DFT results

Mn2Co2Ni2InAl [P-4m2] by r2SCAN meta-GGA => Drude plasma energy ħΩ_p 5.14 eV, Fermi velocity v_F (rms) 6.92 ×10⁵ m/s, λ × ρ_0 14.1 ×10⁻¹⁶ Ω m², lowest plasma frequency ω_p 5.13 eV, largest intraband plasma frequency 5.16 eV, resistivity–mean free path product along the best axis 13.9 ×10⁻¹⁶ Ω m²
ordered MgSe0.5Te0.5 [R-3m], -0.8% biaxial strain in the (0001) plane by TASK => computed band-gap energy 2.40 eV
C40 CrSi2 by DFT (PBEsol) => lowest Γ-point phonon frequency excluding acoustic modes (imaginary reported as negative) 205.3 1/cm, orientation-averaged phonon thermal conductivity at 300 K 24.73 W m-1 K-1, lattice thermal conductivity κ_⊥ (normal to c) at 300 K 22.24 W m-1 K-1, lattice thermal conductivity parallel to c (300 K) 29.71 W m-1 K-1, average lattice thermal conductivity of the isotopically pure crystal at 300 K 26.13 W m-1 K-1 [experiment: thermal conductivity 10.2 W/(m K) (300 K, bulk sample), thermal conductivity 10.5 W/(m K) (single crystal, in the basal plane, 300 K, less the electrons' part), thermal conductivity 14.5 W/(m K) (single crystal, along c, 300 K, less the electrons' part)]
Nb11Mo [Cmmm] by r2SCAN meta-GGA => elastic stiffness C44 8.2 GPa, elastic stiffness C55 6.0 GPa, elastic stiffness C66 61.9 GPa
As1 Dy1 S1 [Pnma] by r2SCAN meta-GGA => formation energy -1.81 eV/atom
Cu1 Ge1 La3 S7 [P63], La antisite on the Ge site (LaGe) by HSE06 hybrid DFT => (1-/1+) charge transition level above the VBM 0.62 eV, (1-/1+) charge transition level below the CBM 2.08 eV
Cr5 K1 S8 [C2/m] by r2SCAN meta-GGA => elastic stiffness C46 9.9 GPa
Cl4 K6 O1 [R-3c] by r²SCAN+rVV10 => energy above the hull (EAH) 5 meV per atom, E_coh 3.23 eV/atom, density 2.12 g cm⁻³
Rb3Cu2VCl9 [P-3m1] by r²SCAN+U+rVV10 => Fermi-level DOS projected onto Cu 3d orbitals (per eV per Cu atom) 0.75, Fermi-level DOS projected onto V 3d orbitals (per eV per V atom) 0.066, Fermi-level DOS projected onto Cl 3p orbitals (per eV per Cl atom) 0.092
C1 K1 N6 O2 [P-1] by r2SCAN meta-GGA => computed band-gap energy 3.21 eV
CaPdAg3 [P21/m] by r2SCAN meta-GGA => Drude plasma energy ħΩ_p 5.26 eV, Fermi velocity v_F (rms) 7.99 ×10⁵ m/s, λ × ρ_0 14.9 ×10⁻¹⁶ Ω m², lowest plasma frequency ω_p 5.04 eV, largest intraband plasma frequency 5.48 eV, resistivity–mean free path product along the best axis 13.9 ×10⁻¹⁶ Ω m²
F6 Mg2 Mn1 [P42/mnm] by r²SCAN+U => G 44 GPa, elastic modulus 115 GPa
ordered YTa0.75Nb0.25O4 [C2] by r2SCAN meta-GGA => density 7.026 g cm⁻³, nearest-neighbor distance averaged over all atoms 1.976 angstrom, cell length a 10.24 angstrom, lattice constant b 10.91 angstrom, c-axis length 6.959 angstrom, ∠(a, c) of the conventional cell 130.7 degrees
fcc Al, +1.12% shear strain between [001] and [110] by r2SCAN meta-GGA => DOS within ~0.2 eV of E_F 0.350 states/eV per atom, average v_F 15.38 10⁵ m/s, E_strain 0.487 meV per atom, shearing stress (τ) 0.603 GPa
Cr3 V2 [I4/mmm], neutral vanadium antisite on the Cr site (14-fold site), 25-atom cell by SCAN+rVV10 => DOS within ~0.4 eV of E_F 0.835 states/eV per atom
B2 Mg1 Ni2 [I4/mmm] by DFT (PBEsol) => bulk modulus 196 GPa
Sr1 Zn5 [P6/mmm] by DFT (PBEsol) => formation energy -0.15 eV/atom
Hf1 Mg1 N2 [I41/amd], at 600 K by r2SCAN meta-GGA => median mean free path Λ of thermal energy carriers 73 nm, thermal-conductivity-weighted median phonon group velocity 4.1 km/s, median phonon lifetime (heat-carrying modes) 15 ps
Mo1 O5 Zn2 [P-1] by r2SCAN meta-GGA => formation energy -1.84 eV/atom
Ag1 F5 Sr1 [C2/c] by r2SCAN meta-GGA => hole effective mass perpendicular to the bc plane 1.0 m_0, hole effective mass along the c axis 2.1 m_0, hole eff. mass (b direction) 18 m_0
Ca2 O3 Sr1 [P-3m1], substitutional Ni on the Ca site (NiCa) by HSE06 hybrid DFT => (1+/2+) charge transition level above the VBM 0.10 eV, (1+/2+) charge transition level below the CBM 4.90 eV, (0/1+) charge transition level above the VBM 0.56 eV, (0/1+) charge transition level below the CBM 4.44 eV, (1-/0) charge transition level above the VBM 3.78 eV, (1-/0) charge transition level below the CBM 1.23 eV
LaAu12 [I4/mmm] by r2SCAN meta-GGA => formation energy -0.24 eV/atom
In1 Ir1 Pt1 Sc1 [I-4m2] by r2SCAN meta-GGA => absolute value of eQV_zz/h at the indium nucleus 9.78 MHz, highest zero-field quadrupole resonance frequency of the In nuclei 1.63 MHz
F1 I1 Rb2 [P4/nmm] by r²SCAN shifted to the HSE06 gap + spin-orbit coupling => refractive index at 589 nm (E ⊥ c) 1.67, refractive index along the c axis at 589 nm 1.65
GeAlGaO4 [Cc] by r2SCAN meta-GGA => one-third of the trace of the high-frequency dielectric tensor 3.290, directionally averaged long-wavelength refractive index 1.814
Ag1 Cu1 Rb2 Te2 [P-6m2] by mBEEF => cell volume per atom 33.5 Å3/atom
As1 Ga4 N1 P2 [P-4m2] by DFT (PBEsol) => cell volume per atom 18.1 Å3/atom
CdTe [F-43m], Sb migration by the interstitial mechanism, zinc-blende, charge +1 by r2SCAN meta-GGA (remark: The search reached its limit of time before it had tried every likely hop, so a lower path is likelier than usual) => E_m (3D) 0.55 eV
Mg2SeS [I-42d] by r2SCAN meta-GGA => refractive index n_⊥ for polarisation normal to c 2.003, refractive index for light polarized along the c axis 2.005
germanium-selenium-sulfur glass (28 at.% Ge, 39 at.% Se and 33 at.% S) by r²SCAN+rVV10 (remark: a learned potential made the glass) => dielectric constant (electronic part) 5.17, zero-frequency dielectric constant 6.79
Ag2 Mg1 S4 Si1 [P-42m] by HSE06 hybrid DFT => computed lowest direct bandgap 2.740 eV
γ′-Ni4N, -0.8% biaxial strain in the (001) plane by optB86b-vdW+SOC => net magnetic moment μ 0.25 μB per atom